a hybrid's calculation of manganese's light (HSE06 ΔSCF on r2SCAN+U's structure, scaled to measurement) run on Mg4TeSe2S [P-4m2] finished: energy of Mn²⁺'s emission = 2.182 eV
a hybrid's calculation of manganese's light (HSE06 ΔSCF on r2SCAN+U's structure, scaled to measurement) run on orthorhombic calcium hafnate [Pnma] finished: energy of Mn²⁺'s emission = 1.984 eV